{"formula": "Zn2ZrMg", "sg": "P4/mmm, tetragonal", "xc": "r2SCAN", "L* (CIELAB colour)": 75, "CIELAB a*": 0.00, "b* (CIELAB color)": 9, "C* value in CIELAB color space": 9}
{"formula": "Ag2Y3La", "sg": "P4/mmm, tetragonal", "case": "uniaxial strain ε = +1.2% along [110]", "xc": "PBEsol+SOC", "atomic volume [Å3/atom]": 26}
{"formula": "CoFe3", "sg": "P-1, triclinic", "xc": "r2SCAN", "C24 [GPa]": 15.8, "C25 [GPa]": -14.4, "C26 [GPa]": 27.6, "C34 [GPa]": -28.4, "C35 [GPa]": -18.0, "C36 [GPa]": -10.0}
{"formula": "PbCs4Cl6", "sg": "R-3c, rhombohedral", "xc": "r2SCAN+rVV10", "conduction-band density-of-states effective mass [mₑ]": 1.0, "conduction-band effective DOS at room temperature [cm^-3]": 2.6e+19, "CB1–CB2 separation [eV]": 0.26, "effective mass (holes) [mₑ]": 9.7, "hole density-of-states effective mass [mₑ]": 12, "effective density of states at the valence band edge at room temperature [cm^-3]": 1e+21}
{"formula": "Bi2W2O9", "sg": "Pbcn", "xc": "r2SCAN", "atomic volume [Å3/atom]": 14, "experiment": "volume = 13.41 Å³/atom (298 K, diffraction)"}
{"formula": "ThMgNa2Te4", "sg": "P2/m, monoclinic", "xc": "r2SCAN+rVV10", "magnitude of CQ(Th) [MHz]": 694, "highest nuclear quadrupole resonance frequency of thorium [MHz]": 205}
{"formula": "Ta2Mo5", "sg": "R-3m", "xc": "r2SCAN", "C11 [GPa]": 401, "C12 [GPa]": 175, "C13 [GPa]": 197, "C33 [GPa]": 360, "C44 [GPa]": 133, "C14 [GPa]": -26.1}
{"formula": "ZnPd4Mg5", "sg": "P4/mmm, tetragonal", "xc": "r2SCAN", "remark": "metallic, and in good metals electrons carry most of the heat", "Pugh ratio (K/G)": 2.82, "P-wave velocity VP [km/s]": 4.58, "transverse speed of sound [km/s]": 2.25, "mean acoustic wave velocity [km/s]": 2.52, "TD [K]": 298, "minimal lattice thermal conductivity (k_min) [W/mK]": 0.80}
{"formula": "chalcopyrite copper aluminum disulfide", "case": "-1.5% equibiaxial strain in (110)", "xc": "r2SCAN", "lowest zone-center optical phonon frequency (negative if imaginary) [cm^-1]": 79.59}
{"formula": "Np3LaK4S8", "sg": "R-3m, rhombohedral", "xc": "r2SCAN+rVV10", "magnetic moment at the La site [μ_B]": 0.03, "magnetic moment at the Np site [μ_B]": 3.66}
{"formula": "americium phosphide (AmP)", "sg": "Fm-3m, cubic", "xc": "r2SCAN", "calculated band gap in the semiconducting spin channel [eV]": 0.86}
{"formula": "YMgAgIn", "sg": "F-43m", "xc": "r2SCAN", "real part of the relative permittivity at 633 nm": 0.78, "imaginary relative permittivity (2nk) at 633 nm": 15}
{"formula": "TiZrTe4", "sg": "P2/m, monoclinic", "case": "uniaxial strain ε = -2% along [001]", "xc": "r2SCAN+D3(BJ)", "strain-induced change in total energy [meV/atom]": 2.977, "stress along the uniaxial loading direction (positive for tension) [GPa]": -1.610}
{"formula": "scandium monoxide (ScO)", "sg": "Pmmn, orthorhombic", "xc": "r2SCAN", "C44 [GPa]": 77.5, "C55 [GPa]": 53.1, "C66 [GPa]": 39.5}
{"formula": "Sn2Ni9Ti", "sg": "P4/mmm, tetragonal", "xc": "r2SCAN", "EFG Vzz (Ti) [×10²¹ V/m²]": 0.98, "asymmetry parameter of the electric field gradient at Ti": 0.00, "magnitude of CQ(Ti) [MHz]": 5.84, "highest nuclear quadrupole resonance frequency of titanium [MHz]": 1.25, "EFG Vzz (Sn) [×10²¹ V/m²]": 1.04, "asymmetry parameter of the electric field gradient at Sn": 0.00}
{"formula": "AlAg2BS4", "sg": "I-4, tetragonal", "case": "negative charge carriers (e⁻)", "xc": "HSE06+SOC", "Seebeck coefficient α for a doping density of 1e+18/cm³ at room temperature [μV K⁻¹]": -323, "Seebeck coefficient α for a doping density of 1e+19/cm³ at room temperature [μV K⁻¹]": -148, "Seebeck coefficient α for a doping density of 1e+20/cm³ at room temperature [μV K⁻¹]": -65}
{"formula": "Mg2Rh5ZnB2", "sg": "P4/mbm", "case": "neutral Rh vacancy, site 8j at 0.07 0.22 0.5, Rh-rich", "xc": "r2SCAN", "formation enthalpy [eV]": 2.1}
{"formula": "Ga3IrSc3", "sg": "C2/m, monoclinic", "case": "neutral Sc vacancy (9-fold site), calculated in a cell of 42 atoms", "xc": "HSE06", "electronic density of states near the Fermi level (within about 0.4 eV) [states/eV per atom]": 0.469}
{"formula": "CuPt12Ni6", "sg": "R-3, rhombohedral", "xc": "r2SCAN", "worst-axis resistivity scaling figure of merit ρ0 × λ [×10⁻¹⁶ Ω m²]": 15.5, "transport spin polarization [%]": 31}
{"formula": "C15 Co2Zr", "sg": "Fd-3m, cubic", "case": "uniaxial strain ε = +0.8% along [001]", "xc": "r2SCAN", "atomic volume [Å3/atom]": 13, "experiment": "unstrained Co2Zr (Fd-3m): volume = 13.89 Å³/atom (diffraction)"}
{"formula": "Ca2AlRuO6", "sg": "C2/m", "xc": "r2SCAN shifted to the HSE06 gap", "calculated onset–gap separation (E_onset − E_gap) [eV]": 0.02, "direct absorption onset at α = 10 μm⁻¹ [eV]": 2.59, "direct-transition absorption coefficient α(589 nm) [per μm]": 0.00, "theoretical maximum power conversion efficiency of a 0.5 μm thick solar cell from direct absorption [%]": 11.6}
{"formula": "W3Ta3B4", "sg": "Amm2, orthorhombic", "xc": "r2SCAN", "shear modulus μ [GPa]": 218, "tensile modulus [GPa]": 533, "Poisson's ratio": 0.22, "mass density [g/cm3]": 15.8, "bulk modulus of elasticity [GPa]": 317, "universal anisotropy": 0.09}
{"formula": "amorphous Zn80Sn12Hf8 oxide", "xc": "r2SCAN+rVV10", "remark": "a learned potential made the glass", "Cahill-Pohl minimum thermal conductivity at room temperature [W/mK]": 0.94, "high-temperature amorphous limit of thermal conductivity (Cahill–Pohl) [W/mK]": 1.1, "speed of sound (longitudinal) [km/s]": 5.10, "transverse sound velocity vt [km/s]": 2.46}
{"formula": "Mn3CrP6O24", "sg": "R3, rhombohedral", "xc": "r2SCAN+U", "Pugh ratio (K/G)": 1.38, "P-wave velocity VP [km/s]": 6.76, "transverse speed of sound [km/s]": 4.11, "mean acoustic wave velocity [km/s]": 4.54, "TD [K]": 592, "minimal lattice thermal conductivity (k_min) [W/mK]": 1.6}